Simulation summary

Formula; Symmetry; System; Method; Result; lab value
zinc tin arsenide (ZnSnAs2); R3m, rhombohedral; at T = 300 K; r²SCAN+rVV10; "50% quantile of the κL-weighted phonon frequency distribution for a 100 nm grain size 58 cm-1; 90% quantile of the κL-weighted phonon frequency distribution for a 100 nm grain size 108 cm-1"; -
Nowotny–Juza lithium zinc nitride; -; -; GGA-PBEsol; ΔHf -0.3 eV/atom; formation enthalpy -137 kJ/mol (powder, high-temperature oxide melt drop solution calorimetry)
Zr5Al; P4/mmm, tetragonal; -; r²SCAN; bulk resistivity times mean free path along the axis where the product is largest 21.8 ×10⁻¹⁶ Ω m²; -
CuGaF6; R-3; at 600 K; r²SCAN; "a-axis lattice thermal conductivity of a single 100 nm grain 4.5 W m-1 K-1; κL ∥ b (within one 100 nm grain) 4.5 W m-1 K-1; lattice thermal conductivity κL of an individual 100 nm crystallite along the c axis 6.4 W m-1 K-1"; -
In3GaAlN5; R3m; -; GGA-PBEsol; ΔHf -0.3 eV/atom; -
Ag6SeSCl2; P1, triclinic; -; r²SCAN; "electron DOS effective mass 0.26 m_0; NC (300 K) 3.3e+18 cm⁻³; splitting between the lowest and second-lowest conduction bands 2.01 eV; effective hole mass 1.6 m_0; hole density-of-states effective mass 3.4 m_0; valence band effective density of states Nv at room temperature 1.5e+20 cm⁻³"; -
Ag2HgSiSe4; I-42m, tetragonal; [110]–[001] shear strain: +4.5%; PET-MAD-S 1.6 (machine-learned potential); "strain energy 3.187 meV/atom; shear stress τ 0.830 GPa"; -
Pm-3n V3Ge(110) on Fm-3m Mg2Sn(110); -; -; r²SCAN+rVV10; "minimum distance across the interface d_min 2.71 Å; interface dipole barrier -0.10 eV"; -